DFT results

rhombohedral BaTl2Te2 (R-3m, No. 166) by r2SCAN+rVV10 -> volume 38.2 Å³ per atom
orthorhombic InAu2Ba (Pnma, No. 62) by DFT (r2SCAN) -> volume 26.9 Å³ per atom
orthorhombic Os13Mn3 (Amm2, No. 38) by DFT (r2SCAN) -> volume 13.9 Å³ per atom
hexagonal Bi3Pt2 (P63/mmc, No. 194) by DFT (r2SCAN) -> volume 25.0 Å³ per atom
monoclinic ScCuCsCl5 (C2/c, No. 15) by r2SCAN+rVV10 -> volume 27.3 Å³ per atom
tetragonal Pd4Nb5P4 (I4/m, No. 87) by DFT (r2SCAN) -> volume 15.0 Å³ per atom [observed: volume = 14.86 Å³/atom (295 K, diffraction)]
RbInAsH (P3m1) by DFT (r2SCAN) -> volume 26.3 Å³ per atom
PtSi2 (Fm-3m) by DFT (r2SCAN) -> volume 16.0 Å³ per atom
LaBiOSe2 (P4/nmm) by r2SCAN+rVV10 -> volume 24.9 Å³ per atom
trigonal Ni3Co5Fe2 (P3m1, No. 156) by DFT-PBEsol -> volume 10.5 Å³ per atom
rhombohedral SnCe3Na3S8 (R-3m, No. 166) by r2SCAN+rVV10 -> volume 25.1 Å³ per atom
cubic AlZrNi2 (Fm-3m, No. 225) by PBE0 -> volume 14.1 Å³ per atom
orthorhombic Al2CoSc (Cmcm, No. 63) by DFT (r2SCAN) -> volume 15.7 Å³ per atom
Ge4OF6 (R3) by r2SCAN+rVV10 -> volume 19.4 Å³ per atom
La5Sb2AsN (P4/mmm) by r2SCAN+rVV10 -> volume 29.9 Å³ per atom
MgHg5Se4Te2 (P3m1) by HISS -> volume 30.4 Å³ per atom
orthorhombic CoCu (Pmma, No. 51) by hybrid DFT (HSE06) (remark: doubtful) -> volume 12.2 Å³ per atom
monoclinic BiLa4AsSb2 (P2/m, No. 10) by N12 -> volume 32.7 Å³ per atom
hexagonal HgTe (mercury(II) telluride) (P63/mmc, No. 194), pressurized to 4 GPa by DFT-PBEsol -> volume 30.9 Å³ per atom [observed: HgTe (F-43m) at ambient pressure: volume = 33.85 Å³/atom (diffraction)]
monoclinic YCe2Li3Se6 (C2/m, No. 12) by DFT (r2SCAN) -> volume 24.8 Å³ per atom
orthorhombic AlZr5HfAs2 (Amm2, No. 38) by hybrid DFT (HSE06) -> volume 20.1 Å³ per atom
LaNi2Al10 (Cmcm) by DFT (r2SCAN) -> volume 16.0 Å³ per atom
monoclinic Ni2GeSi (P21/m, No. 11) by DFT (r2SCAN) -> volume 12.6 Å³ per atom
orthorhombic ZnSr2GeS5 (Pbca, No. 61) by r2SCAN+rVV10 -> volume 23.2 Å³ per atom
monoclinic TaTi (P21/m, No. 11) by DFT (r2SCAN) -> volume 17.6 Å³ per atom
orthorhombic Mn2CeB6 (Immm, No. 71) by DFT (r2SCAN) -> volume 9.2 Å³ per atom
orthorhombic GaCo3Sm3 (Cmcm, No. 63) by DFT (r2SCAN) -> volume 20.1 Å³ per atom
monoclinic Zn3Au8Ba3 (C2/m, No. 12) by DFT (r2SCAN) -> volume 23.3 Å³ per atom
cubic Rh3EuB (Pm-3m, No. 221) by DFT (r2SCAN) -> volume 15.0 Å³ per atom [observed: volume = 14.69 Å³/atom (diffraction)]
monoclinic Mo2ZrHfSi2 (Cm, No. 8) by rMS-RPBEl -> volume 16.5 Å³ per atom
In3Al2P4As (R3m) by DFT (r2SCAN) -> volume 24.0 Å³ per atom
monoclinic Pt5Se7Te3 (Cm, No. 8) by r2SCAN+D3(BJ) -> volume 21.8 Å³ per atom